Simulation summary

r2SCAN shifted to the HSE06 gap gives Ba3F2Lu2O5 (I4/mmm, No. 139) a refractive index at long wavelengths of 1.83, an electronic permittivity of 3.36, a refractive index at 589 nm of 1.86, a birefringence at long wavelengths of 0.010, a birefringence at 589 nm of 0.011 and a Abbe number of 45. HSE06 predicts that AuEuP (I-4m2, No. 119) has a density of states within about 0.2 eV of the Fermi level of 0.120 states/eV per atom, a spin polarisation near the Fermi level of 64.97 % and a largest spin moment on one atom of 6.984 μB. r2SCAN gives Ca2ZnGa3 (Cm) a volume of 21 Å³/atom. r2SCAN gives Ta8Mo (I4/mmm) a nearest neighbours (Ta–Mo) of 2.80 Å and a nearest neighbours (Ta–Ta) of 2.83 Å. PET-OMAD-S (machine-learned potential) predicts that Mo2TaZr (Fm-3m, No. 225) has a volume of 17 Å³/atom. r2SCAN predicts that InSnTe2 (114) (P4/mmm, No. 123) has a work function of 4.4 eV. r2SCAN predicts that AuIn3S8Sn2 (R3m, No. 160) has a states at the Fermi level per eV per atom of its element (Au 5d) of 0.014, a states at the Fermi level per eV per atom of its element (In 5s) of 0.001, a states at the Fermi level per eV per atom of its element (In 5p) of 0.003, a states at the Fermi level per eV per atom of its element (Sn 5s) of 0.11, a states at the Fermi level per eV per atom of its element (Sn 5p) of 0.029 and a states at the Fermi level per eV per atom of its element (S 3p) of 0.057. When unstrained BaO2 (I4/mmm) is measured, the volume is 16.52 Å³/atom (diffraction). PBEsol gives BaO2 (Cmcm) (-2.4% uniaxial strain along [010]) a volume of 20 Å³/atom.